Calculated properties

| Formula | Space group | Case | lab value | Functional | Remark | Magnetic moment [μ_B/atom] |
|---|---|---|---|---|---|---|
| Hg₃Ho₂Pb₃ | Pmmm | - | - | r²SCAN | 4f moments left out | 0.00 |
| CMgMnRh₂ | P4/mmm | - | - | r²SCAN | - | 0.00 |
| AlHf4N3 | P63/mmc | - | - | r²SCAN | - | 0.00 |
| GaMn₂ | I4/mmm | - | GaMn2 (D022, I4/mmm): saturation moment per atom 0.47 μB | r²SCAN | - | 0.00 |
| Fe₆Ga₆Mg | Immm | - | - | r²SCAN | - | 0.00 |
| Magnéli phase O₁₃V₇ | - | - | - | r²SCAN+U | - | 0.45 |
| Fe2P | P-62m | - | saturation moment per atom 0.98 μB (single crystal, 4.2 K, magnetization along the principal axes) | r²SCAN+D3 | - | 1.04 |
| Co₃MnPt₂ | C2/m | - | - | GGA-PBEsol | - | 1.37 |
| NaCaN4 | I41/amd | - | - | r²SCAN | - | 0.00 |
| CaIn₅Mn | P4/mmm | - | - | r²SCAN | - | 0.50 |
| Co₅FePd₂ | P3m1 | (112̄0) surface, 6.4 Å film | - | r²SCAN | - | 1.67 |
| Co₄FeNi₈ | C2/m | (100) surface, 3.9 Å film | - | HSE | - | 1.39 |
| MoO₂₄Sc₇Y₈ | P1̄ | - | - | r²SCAN0 | the magnetic order is undecided | 0.00 |
| CoTa | R3̄m | - | - | r²SCAN | - | 0.09 |
| MgLa2Co2 | Cmmm | +2.4% uniaxial strain along [001] | - | GGA-PBEsol | - | 0.29 |
| BaCoSiO6 | P312 | on the lattice of BaIrSiO6 | - | PBEsol+SOC | - | 0.33 |
| Mg₄NiPt₅ | P4/mmm | - | - | r²SCAN | - | 0.13 |
| CuSSc₂ | Cmcm | - | - | r²SCAN | - | 0.00 |
| Sn₃Sr₅ | I4/mcm | - | - | GGA-PBEsol | - | 0.00 |
| Y2FeAg | P4/mmm | - | - | r²SCAN | - | 0.35 |
| B₂EuO₆Ra₂ | C2/m | - | - | r²SCAN | - | 0.64 |
| Al₅As₈In₃ | C2 | - | - | HSE | - | 0.00 |
| AlNa₂NiO₄ | Imma | - | - | r²SCAN | - | 0.00 |
| A15 Nb3Sn | Pm-3n | - | - | vdW-DF2 | - | 0.00 |
| O₁₂Tl₃WY₃ | R3 | - | - | r²SCAN | - | 0.00 |
| HfN₄Ti₂ | Cmcm | - | - | r²SCAN+rVV10 | - | 0.00 |
| Al₃Co₂Ru | P3m1 | - | - | GGA-PBEsol | - | 0.51 |
| Ti2Co4Al3 | P-3m1 | - | - | GGA-PBEsol | - | 0.12 |
| tetragonal MnN | - | +3% uniaxial strain along [110], other dimensions held | - | HSE | - | 0.00 |
| CoGeMo2Se6 | P-3m1 | - | - | r²SCAN+rVV10 | - | 0.00 |
| Br₆CsTcTl | C2 | - | - | r²SCAN+rVV10 | - | 0.00 |
| Ni₄PtRh₅ | P3m1 | -3.6% uniaxial strain along [0001], other dimensions held | - | HSE | doubtful: the cells may be in different spin or electronic states, so their differences needn't come from the stated change | 0.83 |